Simulation summary

| crystal | space group | observed | functional | result |
|---|---|---|---|---|
| SrCaRh2Zn | Imm2 | - | r²SCAN | interband ε2 (0.5 eV) 45; interband ε2 (0.75 eV) 26; interband ε2 (1 eV) 18; interband ε2 (1.25 eV) 23; interband ε2 (1.5 eV) 16; interband ε2 (2 eV) 13 |
| LaNb3Ga2B4 | P2/c | - | r²SCAN | density 6.74 g/cm³; energy above competing phases 38 meV/atom; cohesive energy 6.16 eV/atom; states at Fermi level 0.34 per eV per atom |
| KNaTe | P4/nmm | KNaTe (Pnma): volume = 33.78 Å³/atom (diffraction) | PET-MAD-S 1.6 (machine-learned potential) | volume 34.5 Å³/atom |
| Ta2Co3Si | P6_3/mmc | - | r²SCAN | shear modulus 135 GPa; Young's modulus 346 GPa; Poisson ratio 0.28; density 12.6 g/cm³; hydrostatic bulk modulus 265 GPa |